Computed values

## BIn2O12P3 (space group P63/m, no. 176)
r2SCAN0 results
calculated min. direct gap: 7.45 eV

## HgIn2S3Te (space group P1, no. 1)
DFT-HSE06 results
calculated min. direct gap: 1.67 eV
calculated Eg^SOC: 1.61 eV
calculated minimum direct band gap with spin-orbit coupling: 1.61 eV

## Na8O6Ti (space group I-4, no. 82)
DFT-HSE06 results
calculated min. direct gap: 3.89 eV

## PrNpO4 (space group R-3m)
DFT-HSE06 results
remark: 4f levels left out
calculated min. direct gap: 2.48 eV

## Rb3ScTe6Y2 (space group C2/m, no. 12)
DFT-HSE06 results
calculated min. direct gap: 2.58 eV
calculated Eg^SOC: 1.55 eV
calculated minimum direct band gap with spin-orbit coupling: 2.26 eV

## BaFe2IrO6(O2) (space group C2/m)
DFT-HSE06 results
calculated min. direct gap: 0.84 eV

## YAlO3 (space group Pnma)
DFT (LDA) results
calculated min. direct gap: 5.71 eV

## BiCuS3Sr (space group P21/m, no. 11)
DFT-HSE06 results
calculated min. direct gap: 1.88 eV
calculated Eg^SOC: 1.20 eV
calculated minimum direct band gap with spin-orbit coupling: 1.21 eV

## Li3N3U (space group Pm-3m, no. 221)
DFT-HSE06 results
calculated min. direct gap: 1.01 eV
calculated Eg^SOC: 1.00 eV
calculated minimum direct band gap with spin-orbit coupling: 1.00 eV

## CsGaO8S2 (space group P-3, no. 147)
DFT-HSE06 results
calculated min. direct gap: 7.17 eV
calculated Eg^SOC: 7.02 eV

## AgAs2 (space group P21/c, no. 14)
DFT-r2SCAN results
calculated min. direct gap: 0.80 eV

## Cs3Pm3PuS8 (space group R-3m, no. 166)
r2SCAN+rVV10 results
remark: 4f levels left out
calculated min. direct gap: 0.98 eV

## Se4TeTi (space group Imma, no. 74)
r2SCAN+rVV10 results
calculated min. direct gap: 0.24 eV
calculated Eg^SOC: 0.15 eV

## BiHgKSr (space group F-43m, no. 216)
DFT-HSE06 results
calculated min. direct gap: 1.07 eV
calculated Eg^SOC: 0.60 eV
calculated minimum direct band gap with spin-orbit coupling: 0.60 eV

## Mo3O8Zn2 (space group P63mc, no. 186), at the r2SCAN+U geometry
LC-ωPBE results
calculated min. direct gap: 8.36 eV
measured: smallest direct gap 1.9 eV (single crystal, photoelectrochemical photocurrent spectrum)

## GeSeTe (space group Cc, no. 9)
DFT-HSE06 results
calculated min. direct gap: 1.94 eV
calculated Eg^SOC: 1.38 eV

## LiMoO4Pa (space group C2/m, no. 12)
DFT-HSE06 results
calculated min. direct gap: 1.81 eV

## Cr4GeS8 (space group F-43m, no. 216)
DFT-HSE06 results
calculated min. direct gap: 0.86 eV

## wurtz-stannite copper cadmium tin sulfide
DFT-HSE06 results
calculated min. direct gap: 1.14 eV
calculated Eg^SOC: 1.13 eV
calculated minimum direct band gap with spin-orbit coupling: 1.13 eV
measured: Cu2CdSnS4 (stannite, I-42m): band gap 1.29 eV (direct); Cu2CdSnS4 (tetragonal, I-42m): band gap 1.38 eV

## cotunnite-type lead bromide (space group Pnma, no. 62)
DFT-HSE06 results
calculated min. direct gap: 4.18 eV
calculated Eg^SOC: 3.41 eV
calculated minimum direct band gap with spin-orbit coupling: 3.50 eV
measured: optical gap 3.97 eV (8 K, polarized reflectance), band gap 4.23 eV (from exciton spectrum)

## AgHSe (space group Ama2, no. 40)
DFT-HSE06 results
calculated min. direct gap: 1.30 eV
calculated Eg^SOC: 1.29 eV

## potassium plumbate (space group Pnma, no. 62)
DFT-HSE06 results
calculated min. direct gap: 2.74 eV
calculated Eg^SOC: 2.74 eV
calculated minimum direct band gap with spin-orbit coupling: 2.74 eV

## K4Mo5O15(SeO3)2·2H2O (space group C2, no. 5)
DFT-HSE06 results
calculated min. direct gap: 4.14 eV
calculated Eg^SOC: 4.13 eV

## Cs2MnO12W3 (space group R-3m, no. 166)
DFT-HSE06 results
calculated min. direct gap: 3.03 eV
calculated Eg^SOC: 2.77 eV